Computed values

CrCo$_{5}$ [C2/m, monoclinic] by PBEsol+DMFT → electronic heat capacity coefficient γ 39.744 mJ/(mol K²)
W$_{52}$Ta$_{26}$Si$_{15}$P$_{7}$ metallic glass (at.%) by DFT-r2SCAN (remark: a learned potential made the glass) → vibrational entropy at 300 K 4.08 k_B per atom, zero-point energy 33.5 meV/atom
La$_{2}$RhAu$_{3}$Al$_{4}$ [P-4m2, tetragonal] by DFT-r2SCAN → energy above hull 51 meV/atom, cohesive energy 4.64 eV/atom, states at Fermi level 0.58 per eV per atom, unenhanced Sommerfeld coefficient 13.6 mJ/(mol K²), density 8.84 g/cm³, formation energy with spin-orbit coupling -0.873 eV/atom
LiSc$_{2}$Mg$_{5}$ [I4/mmm, tetragonal] by DFT-r2SCAN → energy above hull 19 meV/atom, cohesive energy 2.30 eV/atom, states at Fermi level 0.68 per eV per atom, unenhanced Sommerfeld coefficient 12.80 mJ/(mol K²), density 2.01 g/cm³
wurtzite Ge$_{0.5}$Si$_{0.5}$ by DFT-r2SCAN → vibrational entropy (50 K) 1.8 J/(mol K), vibrational entropy (100 K) 6.8 J/(mol K), vibrational entropy (200 K) 16.7 J/(mol K), vibrational entropy (298 K) 24.7 J/(mol K), vibrational entropy (600 K) 40.7 J/(mol K), vibrational entropy (1000 K) 53.1 J/(mol K)
ZnInGaSe$_{3}$S [P1, triclinic] by r2SCAN+rVV10 → vibrational entropy (50 K) 35.0 J/(mol K), vibrational entropy (100 K) 92.4 J/(mol K), vibrational entropy (200 K) 184.8 J/(mol K), vibrational entropy (298 K) 247.8 J/(mol K), vibrational entropy (600 K) 366.1 J/(mol K), vibrational entropy (1000 K) 454.3 J/(mol K)
L12 Ni$_{3}$In, applied [001]–[110] shear of +1.5% by PBEsol+DMFT → electronic heat capacity coefficient γ 26.920 mJ/(mol K²); vs lab value: Ni3In (P63/mmc): Sommerfeld coefficient 51.6 mJ/(mol K²) (with the phonons' share taken from Ni₃Sn, at a low temperature, from the heat capacity, on a sintered polycrystal)
NbW [P4/nmm, tetragonal] by PBEsol+DMFT → electronic heat capacity coefficient γ 2.882 mJ/(mol K²)
Rh$_{2}$Ga$_{9}$ [Pc, monoclinic] by DFT-PBEsol → superconducting gap 0.16 meV, gap spread 42 %, London penetration depth 78 nm, coherence length 430 nm, Sommerfeld coefficient with phonon enhancement 9.5 mJ/(K² mol of formula units), states of both spins at Fermi level 0.24 per eV per atom; vs lab value: Sommerfeld coefficient 7.6 mJ/(mol K²) (Rh2Ga9 type)
Ni$_{2}$AlB$_{2}$ [Cmmm, orthorhombic] by PBEsol+DMFT → electronic heat capacity coefficient γ 2.765 mJ/(mol K²)
HfZrAs2Te2 [Imm2] by DFT-r2SCAN → energy above hull 18 meV/atom, cohesive energy 4.68 eV/atom, states at Fermi level 0.12 per eV per atom, unenhanced Sommerfeld coefficient 1.74 mJ/(mol K²), density 7.85 g/cm³, formation energy with spin-orbit coupling -0.956 eV/atom
a-Ta$_{2}$O$_{5}$–Ga$_{2}$O$_{3}$–TiO$_{2}$–Nb$_{2}$O$_{5}$ (50 mol% Ta$_{2}$O$_{5}$, 16.4 mol% Ga$_{2}$O$_{3}$, 27.6 mol% TiO$_{2}$, 6 mol% Nb$_{2}$O$_{5}$) by r2SCAN+rVV10 (remark: a learned potential made the glass) → vibrational entropy at 300 K 2.37 k_B per atom, zero-point energy 72.4 meV/atom
ordered Cd$_{0.5}$Zn$_{0.5}$SiP$_{2}$ [I-4, tetragonal] by a learned potential, quasi-harmonic to first order, at constant pressure, on a structure that the potential relaxed and DFT didn't → heat capacity at constant pressure at 300 K by a learned potential 84.0 J/(mol K)
CoNi$_{3}$Cu$_{4}$ [Cmm2, orthorhombic] by PBEsol+DMFT → electronic heat capacity coefficient γ 95.12 mJ/(mol K²)
PdPtBi$_{4}$ [P2$_{1}$/c, monoclinic] by r2SCAN+rVV10 → energy above hull 15 meV/atom, cohesive energy 3.69 eV/atom, states at Fermi level 0.32 per eV per atom, unenhanced Sommerfeld coefficient 4.62 mJ/(mol K²), density 12.35 g/cm³, formation energy with spin-orbit coupling -0.178 eV/atom
Pt$_{8}$GaAl$_{2}$ [Immm, orthorhombic] by DFT-r2SCAN → energy above hull 75 meV/atom, cohesive energy 5.66 eV/atom, states at Fermi level 0.42 per eV per atom, unenhanced Sommerfeld coefficient 11.0 mJ/(mol K²), density 16.79 g/cm³, formation energy with spin-orbit coupling -0.581 eV/atom
cubic perovskite strontium metasilicate (SrSiO3) by r2SCAN, quasi-harmonic to first order, at constant pressure, with the electrons' part, if any → heat capacity at constant pressure at 300 K by r2SCAN 93.5 J/(mol K); vs lab value: SrSiO3 (C2/c): heat capacity 21.16 cal/(mol K) (298 K)
HfTaMn$_{2}$ [P4/mmm, tetragonal] by PBEsol+DMFT → electronic heat capacity coefficient γ 11.560 mJ/(mol K²)
NiIn in which copper replaces 2 of 12 nickel atoms by DFT-r2SCAN → volume change on forming from the elements -6.85 %, heat of formation -0.201 eV/atom, energy above competing phases 0.0027 eV/atom
FeMo$_{3}$S$_{4}$ [P-1, triclinic] by DFT-r2SCAN → vibrational entropy (50 K) 12.8 J/(mol K), vibrational entropy (100 K) 48.8 J/(mol K), vibrational entropy (200 K) 131.2 J/(mol K), vibrational entropy (298 K) 196.8 J/(mol K), vibrational entropy (600 K) 327.2 J/(mol K), vibrational entropy (1000 K) 426.4 J/(mol K)
NiTi$_{4}$(PO$_{4}$)$_{6}$ [R-3, rhombohedral] by r2SCAN+U → vibrational entropy (50 K) 28 J/(mol K), vibrational entropy (100 K) 119 J/(mol K), vibrational entropy (200 K) 336 J/(mol K), vibrational entropy (298 K) 532 J/(mol K), vibrational entropy (600 K) 994 J/(mol K), vibrational entropy (1000 K) 1396 J/(mol K)
LaIrPH [P4/nmm] by DFT-r2SCAN → energy above hull 57 meV/atom, cohesive energy 5.25 eV/atom, states at Fermi level 0.20 per eV per atom, unenhanced Sommerfeld coefficient 1.88 mJ/(mol K²), density 9.17 g/cm³, formation energy with spin-orbit coupling -1.042 eV/atom
Ta$_{3}$Nb$_{2}$Ru [Imma, orthorhombic] by DFT-r2SCAN → energy above hull 14 meV/atom, cohesive energy 7.38 eV/atom, states at Fermi level 0.77 per eV per atom, unenhanced Sommerfeld coefficient 10.86 mJ/(mol K²), density 13.42 g/cm³, formation energy with spin-orbit coupling -0.218 eV/atom
Ni$_{3}$Sn$_{2}$ [Pnma, orthorhombic] by DFT-r2SCAN → energy above hull 0.0 meV/atom, cohesive energy 4.31 eV/atom, states at Fermi level 0.58 per eV per atom, unenhanced Sommerfeld coefficient 6.90 mJ/(mol K²), density 9.25 g/cm³, formation energy with spin-orbit coupling -0.213 eV/atom; vs lab value: Ni3Sn2 (phase not stated): formation enthalpy -46 kcal/mol (298 K)